## Sr₃Te₂S [P-3m1], (10-11) facet, top layer a half-occupied layer of S, then Sr
r2SCAN+rVV10 results
calculated surface band gap: 2.00 eV

## LaBN2 [P-1], at 300 K
r²SCAN results
κL ∥ a (within one 100 nm grain): 2.5 W/m·K
lattice contribution to the thermal conductivity along b within one grain of size 100 nm: 2.3 W/m·K
c-axis κph within one 100 nm crystallite: 3.0 W/m·K

## SbBr₃ [P-1], at 2 gigapascals
SevenNet-l3i5+D3(BJ) (machine-learned potential) results
lowest zone-center optical phonon frequency (negative if imaginary): 27.26 cm^-1

## HgZn₃Te₂S₂ [Cm]
r2SCAN+D3(BJ) results
formation energy per atom: -0.55 eV per atom

## Ca₂Ag₄InSn₃ [P-4m2]
r²SCAN results
silver 4d occupation number per atom: 9.8
centroid of the occupied Ag 4d PDOS (EF = 0): -5.14 eV
indium 5s occupation number per atom: 1.3
centroid of the occupied In 5s PDOS (EF = 0): -5.53 eV
indium 5p occupation number per atom: 2.4
centroid of the occupied In 5p PDOS (EF = 0): -3.02 eV

## PdGaSn3 [C2/m]
r²SCAN results
partial DOS of Pd 4d states at EF per eV and Pd atom: 0.14
partial DOS of Ga 4s states at EF per eV and Ga atom: 0.082
partial DOS of Ga 4p states at EF per eV and Ga atom: 0.21
partial DOS of Sn 5s states at EF per eV and Sn atom: 0.082
partial DOS of Sn 5p states at EF per eV and Sn atom: 0.26

## LaOCl on ZrSe3
r2SCAN+rVV10 with HSE06 band edges results
remark: this method failed a lab check: barrier for holes
Ev(ZrSe₃) - Ev(LaOCl): 2.26 eV

## Sc₆Rh₂Zn [Immm]
r²SCAN results
interband part of Im ε(ω) at a photon energy of 3 eV: 11
interband part of Im ε(ω) at a photon energy of 5 eV: 7.7

## CoRhIr₂ [Cm]
r²SCAN results
worst-axis ρ0λ: 15.6 ×10⁻¹⁶ Ω m²

## PdNi₆In₃Sn₂ [P-3m1]
SevenNet-l3i5 (machine-learned potential) results
formation energy per atom: -0.14 eV per atom

## YClI₂ [C2/m]
LDA results
harmonic average of the effective mass of holes over crystal directions: 0.812 mₑ
maximum zone-centre phonon frequency ω_max of the modelled cell: 263.9 cm^-1

## Ni5Cu2Ga2 [C2/m]
r²SCAN results
elastic tensor component C46: -2.1 GPa

## PtHg [P6/mmm], (0001) facet
RPBE results
remark: on the Pt3Hg side of (0001), next to Hg and Pt
final-state energy EFS for O₂ dissociation (adjacent fragments, RPBE): 0.50 eV

## C₀.₇₉H₀.₂₁ glass (2.713 g/cc)
r2SCAN+rVV10 results
remark: a learned potential made the glass; the glass is under strong stress
Cahill–Pohl κ_min at 300 K: 2.0 W/m·K
high-temperature minimum thermal conductivity (Cahill model): 5.3 W/m·K
speed of sound (longitudinal): 14.4 km/s
transverse sound velocity: 8.57 km/s

## KH₂SCl [Pmma]
r2SCAN+rVV10 results
E above hull: 39 meV/atom
cohesion energy: 2.98 eV per atom
density: 1.60 g/cm^3

## bismuthinite (Bi₂S₃)
HSE06+D3(BJ) results
V/N: 23.6 Å^3/atom
experiment: volume = 25.35 Å³/atom (diffraction)

## CdGaBrCl4 [C2/m]
r2SCAN+rVV10 results
me*: 0.54 mₑ

## MgTlO₆Cl [P312]
PBEsol results
formation energy per atom: -0.42 eV per atom

## SmCo₂Ge₂ [I4/mmm]
r²SCAN results
cobalt electric field gradient (Vzz): 2.48 ×10²¹ V/m²
quadrupole asymmetry parameter for cobalt: 0.98
magnitude of CQ(Co): 25.2 MHz
Co NQR frequency ν_NQR (highest line): 4.84 MHz
germanium electric field gradient (Vzz): 8.78 ×10²¹ V/m²
quadrupole asymmetry parameter for germanium: 0.07

## LaSbSiO₆ [P-6c2]
r²SCAN results
modulus of rigidity (G): 63 GPa
Young's modulus (Y): 168 GPa

## langasite-type La₃Ga₅ZrO₁₄, at T = 300 K
r²SCAN results
lattice thermal conductivity along the a axis: 1.2 W/m·K
lattice thermal conductivity along [010]: 1.2 W/m·K
lattice thermal conductivity κl in the c direction: 1.8 W/m·K

## tetragonal zircon BiVO₄, ε_biax = -1.6% in the (001) plane
LDA results
V/N: 13.8 Å^3/atom
experiment: unstrained BiVO4 (I41/amd): volume = 14.63 Å³/atom (diffraction)

## Cs2NaMnH6 [P-3m1], +1.5% biaxial strain in the (0001) plane
MACE-MPA-0 (machine-learned potential) results
V/N: 19.3 Å^3/atom

## Ga₂SiSe [I-42d], ε_biax = +1% in the (100) plane
PBEsol results
E(ε) − E(0): 1.283 meV/atom
average in-plane stress (tensile positive): 0.884 GPa